First-principles data

With OFR2, we obtain for Al3CuAg2WMo (Pm, monoclinic) (superlattice with a 2 + 2 repeat) a calculated band gap E_g of 0.00 eV.

Calculations on Cu3K3P2 (R-3m, rhombohedral) with HSE06 yield a calculated band gap E_g of 2.09 eV.

Calculations on MgCs2BrClI2 (Immm, orthorhombic) with HSE06 yield a calculated band gap E_g of 4.39 eV.

With HSE06, we obtain for Mn2Ca3O7 (I4/mmm, tetragonal) (remark: not the ground state) a calculated band gap E_g of 1.05 eV. As measured, Mn2Ca3O7 (Cmc21) has a band gap of 1.29 eV (polycrystal, 295 K, diffuse reflectance).